First-principles data

[LDA] Ni7Sn (space group Fm-3m), neutral missing Ni atom (V_Ni) (next to 12 Ni), 32-atom cell: D(E) averaged from about 0.4 eV below to about 0.4 eV above E_F = 1.451 states/eV per atom, spin polarization near the Fermi level = -32.12 %, M_tot per cell = 9.35 μ_B, largest local magnetic moment (spin contribution) = 0.532 μ_B
[DD-RSH-CAM] tetragonal barium metatitanate (space group P4mm), Cu at the Ba position (Cu_Ba) (remark: By its imaginary polar vibration the perfect crystal would distort at 0 K, and these numbers are for the undistorted form): (+/0) thermodynamic transition level above the valence band edge = 0.69 eV, (+/0) thermodynamic transition level below the conduction band edge = 3.65 eV, (0/−) thermodynamic transition level above the valence band edge = 3.91 eV, (0/−) thermodynamic transition level below the conduction band edge = 0.43 eV
[r2SCAN+rVV10] RbLiSm2S4 (space group Cmcm): minimum Li–S interatomic distance = 2.37 Å, minimum Sm–S interatomic distance = 2.78 Å, minimum Rb–S interatomic distance = 3.28 Å
[r2SCAN+U] ZnNi2O4 (space group I41/a): phonon free energy at 50 K = 71 meV per atom, phonon free energy at 100 K = 70 meV per atom, phonon free energy at 200 K = 64 meV per atom, phonon free energy at 298 K = 50 meV per atom, phonon free energy at 600 K = -26 meV per atom, phonon free energy at 1000 K = -182 meV per atom
[r2SCAN+rVV10] Tl2UBr5Cl (space group I4mm): DOS effective mass m_d* of the conduction band = 9.3 m0, 300 K effective density of conduction-band states N_C = 7.1e+20 cm⁻³, spacing of the two lowest conduction bands in the spin channel of the CBM = 0.11 eV, density-of-states mass m_d* for holes = 22 m0, effective density of states in the valence band at room temperature = 2.7e+21 cm⁻³, valence-band separation E_v1 − E_v2 within the VBM spin channel = 0.22 eV
[r2SCAN] CaLaPt2Zn2 (space group P-3m1): ρλ along the worst axis = 19.5 ×10⁻¹⁶ Ω m²
[r2SCAN+U] BaCo2(PO4)2 (space group P21/c): E_form = -2.45 eV/atom
[HSE06] iron(III) selenite (space group P63/m): high-frequency dielectric constant = 3.72, optical index n = 1.93, birefringence = 0.118, reflectance R (hν < E_g) = 0.100, clamped-ion polarisability = 22.8 Å³ per formula unit
[r2SCAN] V5Ru2Rh (space group I4/mmm): net spin moment = 0.24 Bohr magnetons per atom
[r2SCAN] La2WO6 (space group Pbca): energy spacing of the two uppermost valence bands = 0.00 eV
[r2SCAN+U] Ba2LaCu2CoO7 (space group Pmmm): electric field gradient V_zz at Ba = -7.91 ×10²¹ V/m², barium electric field gradient (EFG) asymmetry parameter = 0.48, magnitude of the Ba quadrupole coupling constant = 45.1 MHz, maximum barium nuclear quadrupole resonance (NQR) frequency = 23.4 MHz, electric field gradient V_zz at La = -11.7 ×10²¹ V/m², lanthanum electric field gradient (EFG) asymmetry parameter = 0.23
[HSE06] trirutile Cr2WO6 (100), outermost layer 3 O, subsurface Cr2W, from the bulk band edges: surface ionization potential (IP) = 8.53 eV
[r2SCAN] HoRhSi (space group Pnma): elastic stiffness constant C44 = 92.7 GPa, elastic stiffness constant C55 = 68.1 GPa, elastic stiffness constant C66 = 84.5 GPa
[r2SCAN+rVV10] La4SnBiO (space group Cmcm): d ln μ/d ln V of the magnetic moment μ = 0.79, modulus of hydrostatic compression = 59.9 GPa
[r2SCAN+rVV10 with HSE06 band edges] CsYCdSe3 (space group Cmcm), Cs-on-Cd antisite (Cs_Cd), in the growth that favours it most: defect formation energy at mid-gap = 2.44 eV
[r2SCAN+rVV10] Sn(OH)Br (space group P31): atomic volume = 23.4 Å^3/atom
[r2SCAN] Li5NBr2 (001) (space group Immm), outermost layer Br, subsurface 2 Li, from the bulk band edges: surface ionization potential (IP) = 4.80 eV
[r2SCAN] Sc4GeCSb (space group Cmcm): ρλ along the worst axis = 29.3 ×10⁻¹⁶ Ω m²
[r2SCAN] dilanthanum tricarbide (100) (space group I-43d), outermost layer 4 C, subsurface La2C: vacuum work function = 3.14 eV
[r2SCAN+U+rVV10] C14H18Co2N2O14 (space group P-1): effective density of states in the valence band at room temperature = 7.8e+20 cm⁻³, valence-band separation E_v1 − E_v2 within the VBM spin channel = 0.18 eV
[r2SCAN with HSE06's shift] amorphous Ge37Te38Se25 (remark: a learned potential made the glass): index of refraction (n) for 1550 nm light = 3.621
[r2SCAN] Heusler YCu2In (space group Fm-3m): reflectance at 450 nm = 43 %, reflectance at 550 nm = 54 %, reflectance at 633 nm = 48 %, reflectance at 650 nm = 47 %
[r2SCAN] Mg2Zn6S5Se3 (space group P3m1): atomic volume = 21.5 Å^3/atom
[r2SCAN] CaPbIn2O6 (space group R3): E above hull = 25 meV per atom, cohesive energy per atom = 4.56 eV/atom, crystal density = 7.04 g/cm³, DFT+SOC formation energy = -1.856 eV/atom
[PET-OMat-S (machine-learned potential)] ordered HgTe0.25Se0.75 (space group P-43m): isotropic shear modulus μ (Hill approximation) = 14.68 GPa, modulus of elasticity (Hill average) = 39.23 GPa, highest zone-center phonon frequency of the computed cell = 146.0 cm⁻¹, energy relative to the composition-weighted average of HgTe and HgSe in their F-43m forms = 5.452 meV per atom, isotropic Poisson ratio (VRH) = 0.336, aggregate compressional wave velocity V_P = 2.817 km/s
[r2SCAN+rVV10] Fr3NaCl4 (space group Amm2): hole effective mass along [010] = 4.2 m0, m_h* along c = 4.2 m0, hole effective mass along [100] = 26 m0
[r2SCAN] La2CuAg (space group Amm2): magnetization = 0.037 T, spin polarization at E_F = 8 %
[HSE06] LaZn4 (space group I4/mmm): E_form = -0.30 eV/atom; vs experiment: LaZn4 (Cmcm): formation enthalpy = -162 kJ/mol, or -0.336 eV per atom (at 298 K, by solution calorimetry in tin)
[r2SCAN+U] TiNb2O4 (space group P1): net spin moment = 0.00 Bohr magnetons per atom
[r2SCAN] Sr2IrC (space group I-42d): cohesive energy per atom = 4.84 eV/atom, crystal density = 5.57 g/cm³, DFT+SOC formation energy = -0.253 eV/atom
[r2SCAN] potassium tetraoxorhenate(VII) (space group I41/a): net spin moment = 0.00 Bohr magnetons per atom
[PBEsol] ThOsH6 (space group R-3m): lowest zone-center optical phonon frequency (negative if imaginary) = 71.33 cm⁻¹, average high-frequency dielectric constant = 9.741, mean long-wavelength refractive index = 3.121, birefringence Δn (n_e − n_o) = 0.035